{"compound": "Fm-3m Pt(111) on Pnma SrCaSn(100), fit 2", "method": "r²SCAN+rVV10", "remark": "this method failed a lab check: work of separation", "work of separation [J/m^2]": 2.06}
{"compound": "Ti (0001)/Li₂O (110) interface", "method": "r²SCAN+rVV10", "remark": "this method failed a lab check: a work of adhesion's change between two substrates", "work of separation [J/m^2]": 2.16, "metal–substrate work of adhesion W_a (not exceeding 2σ_metal) [J/m^2]": 2.16, "contact angle [degrees]": 96}
{"compound": "Sc₄InC₂As", "space_group": "P6̄m2, no. 187", "method": "r2SCAN", "unscreened free-electron (Drude) plasma energy [eV]": 4.63, "smallest principal Drude plasma energy ħω_p [eV]": 0.14, "position of the lowest plasmon resonance [eV]": 13.14, "opaque-surface solar absorptance α_sol [%]": 47, "visible transmittance T_vis at a film thickness of 10 nm [%]": 35, "spectral width of the indefinite-permittivity range [eV]": 0.54}
{"compound": "SrP₇", "space_group": "P2₁/c, no. 14", "method": "r2SCAN", "ΔH_f [eV per atom]": -0.42}
{"compound": "Gd₃Al₅O₁₂ garnet", "method": "an estimate of Ce³⁺'s light (PBEsol ΔSCF and a learned potential's force constants, scaled to measurement)", "est. Ce(III) 5d-to-4f transition energy in emission [eV]": 2.35}
{"compound": "NbZr3C4", "space_group": "Pmmm", "method": "vdW-DF2", "calculated bandgap [eV]": 0.00}
{"compound": "alpha-Ti₃SiC₂", "method": "MS2", "C33 [GPa]": 383, "C44 [GPa]": 164, "C66 [GPa]": 150}
{"compound": "Y₃SbO₇", "space_group": "P1̄, no. 2", "method": "r2SCAN", "calculated bandgap [eV]": 4.03}
{"compound": "CaIn₂S₄", "space_group": "Cccm, no. 66", "system": "sulfur self-interstitial, defect formation energy minimized over growth conditions", "method": "r²SCAN with HSE06 band edges", "remark": "further charges may be stable", "formation energy E_f of the defect with charge +4 for a Fermi level at the top of the valence band [eV]": -0.08, "formation energy E_f of the defect with charge +3 for a Fermi level at the top of the valence band [eV]": -0.38, "formation energy E_f of the defect with charge +2 for a Fermi level at the top of the valence band [eV]": -0.60, "formation energy E_f of the defect with charge +1 for a Fermi level at the top of the valence band [eV]": 0.34, "formation energy E_f of the defect with charge 0 for a Fermi level at the top of the valence band [eV]": 1.25, "formation energy E_f of the defect with charge -1 for a Fermi level at the top of the valence band [eV]": 3.64}
{"compound": "chalcopyrite AgAlS₂", "system": "at p = 1 GPa", "method": "r2SCAN", "calculated bandgap [eV]": 2.56, "experiment": "AgAlS2 (I-42d) at ambient pressure: band gap = 3.13 eV (single crystal, room-temperature gap)"}
{"compound": "BaHf₄N₆", "space_group": "Cmcm, no. 63", "method": "r2SCAN", "elastic stiffness C11 [GPa]": 423, "elastic stiffness C12 [GPa]": 83.6, "elastic stiffness C13 [GPa]": 106, "elastic stiffness C22 [GPa]": 381, "elastic stiffness C23 [GPa]": 129, "elastic stiffness C33 [GPa]": 299}
{"compound": "Cs₂PdPo₂", "space_group": "Immm, no. 71", "method": "r²SCAN+rVV10", "b-axis hole effective mass [m_0]": 0.23, "a-axis hole effective mass [m_0]": 1.5, "hole effective mass along c [m_0]": 4.1}
{"compound": "Sc₃AsOS", "space_group": "P2₁/m, no. 11", "method": "r2SCAN", "CIELAB lightness": 57, "colour parameter a*": 1, "b* coordinate in CIELAB colour space": 0.00, "chroma in the CIE L*a*b* colour space": 1}
{"compound": "LiCr₂F₆", "space_group": "Pc, no. 7", "method": "r²SCAN+U", "mean Bader charge on lithium atoms [e]": 0.93, "mean Bader charge on chromium atoms [e]": 1.85, "mean Bader charge on fluorine atoms [e]": -0.77}
{"compound": "K₅AtCl₄", "space_group": "R3̄m, no. 166", "method": "r²SCAN+rVV10", "electron effective mass for density of states calculations [m_0]": 0.41, "CB effective density of states at room temperature [per cm³]": 6.5e+18, "energy separation to the next conduction band [eV]": 0.43, "hole mass [m_0]": 1.8, "m*_DOS,h [m_0]": 3.1, "hole effective density of states (Nv) at room temperature [per cm³]": 1.3e+20}
{"compound": "Ir₂O₂F₃", "system": "slab model of the (001) surface, slab thickness of about 11 Å, indexed in the ordered cell, F atoms nearest the surface replaced with Br", "method": "r2SCAN", "total magnetic moment per atom [μB/atom]": 0.13}
{"compound": "α-FeP4", "space_group": "P21/c", "method": "r2SCAN", "effective mass of electrons along the crystallographic b axis [m_0]": 0.56, "effective mass of electrons at an angle of 33° to the normal of the ab plane [m_0]": 0.75, "effective mass of electrons at an angle of 33° to the crystallographic a axis [m_0]": 1.7}
{"compound": "MoRuFe₂", "space_group": "P4/mmm, no. 123", "method": "revTPSS", "remark": "not the ground state", "electronic density of states near the Fermi level (within about 0.2 eV) [states/eV per atom]": 0.910, "average Fermi velocity [10⁵ m/s]": 3.833, "DOS spin polarization near E_F [%]": -33.17, "max. atomic spin moment m_s [μB]": 1.179}
{"compound": "CsYbS2", "space_group": "P63/mmc", "method": "r²SCAN+rVV10", "mean on-site interatomic force constant (IFC) for Cs [N/m]": 39, "mean on-site interatomic force constant (IFC) for Yb [N/m]": 126, "mean on-site interatomic force constant (IFC) for S [N/m]": 88}
{"compound": "BaZn₂(AsO₄)₂", "space_group": "P2₁/c, no. 14", "system": "barium on the zinc site, at (0.43, 0.08, 0.72) on a 4e lattice site", "method": "DD-RSH-CAM", "(2+/1+) defect level above the top of the valence band [eV]": 1.10, "(2+/1+) defect level below the bottom of the conduction band [eV]": 6.76, "(1+/0) defect level above the top of the valence band [eV]": 2.44, "(1+/0) defect level below the bottom of the conduction band [eV]": 5.42}
{"compound": "NSe₂O", "space_group": "P1̄, no. 2", "method": "rVV10", "remark": "doubtful: two programs disagree under rVV10", "average volume per atom [Å3/atom]": 19.4}
{"compound": "amorphous 64.6TiO₂·31.2HfO₂·4.2Ta₂O₅", "method": "r²SCAN with HSE06's shift", "remark": "a learned potential made the glass", "calculated optical band gap (Tauc) [eV]": 3.996, "n at 633 nm": 2.278}
{"compound": "Cu5ZnP", "space_group": "P4/mmm", "method": "r2SCAN", "ρλ figure of merit along the worst transport axis [×10⁻¹⁶ Ω m²]": 9.47}
{"compound": "CaZn₄Al₂", "space_group": "I4/mmm, no. 139", "method": "r2SCAN", "electronic density of states at the Fermi level N(E_F) [per eV per atom]": 0.37}
{"compound": "RbY₂CuS₄", "space_group": "Cmcm, no. 63", "method": "r2SCAN", "ΔH_f [eV per atom]": -1.92}
{"compound": "Ti₄Mo₂Si₅", "space_group": "Ibam, no. 72", "method": "r2SCAN", "remark": "metallic, and in good metals electrons carry most of the heat", "ratio of bulk modulus to shear modulus": 1.47, "longitudinal wave speed c_L [km s⁻¹]": 7.99, "transverse wave speed c_T [km s⁻¹]": 4.77, "Debye-averaged speed of sound [km s⁻¹]": 5.28, "Debye temperature θ_D [K]": 645, "minimal lattice thermal conductivity (k_min) [W m⁻¹ K⁻¹]": 1.6}
{"compound": "C₇H₃OClF₂", "space_group": "P1̄, no. 2", "method": "HSE06", "calculated E_g (direct) [eV]": 3.87, "calculated band gap including spin-orbit coupling [eV]": 3.83}
{"compound": "Sr₂BiAlTe₅", "space_group": "Cmc2₁, no. 36", "method": "r²SCAN+rVV10", "E_hull [meV atom⁻¹]": 17, "cohesive energy [eV per atom]": 3.65, "calculated density [g/cm^3]": 5.77, "ΔH_f (incl. SOC) [eV per atom]": -1.094}
{"compound": "Ti₃InC₂", "space_group": "P6₃/mmc, no. 194", "method": "PBEsol", "ΔH_f [eV per atom]": -0.85}
{"compound": "AlPSe₂S₂", "space_group": "P222, no. 16", "method": "r2SCAN", "calculated density [g/cm^3]": 2.62, "E_hull (compound itself excluded from the hull) [meV atom⁻¹]": 23, "cohesive energy [eV per atom]": 3.56}
{"compound": "Y₃Ir₂", "space_group": "R3̄c, no. 167", "method": "r2SCAN", "yttrium 4d occupation number per atom": 1.9, "Y 4d-band center vs. E_F (occupied states) [eV]": -2.27, "iridium 5d occupation number per atom": 8.2, "Ir 5d-band center vs. E_F (occupied states) [eV]": -2.47}
{"compound": "AmOBr", "system": "yttrium dopant on an americium site in a sheet, 25% Y-doped", "method": "mTASK", "remark": "doubtful", "work function [eV]": 5.22}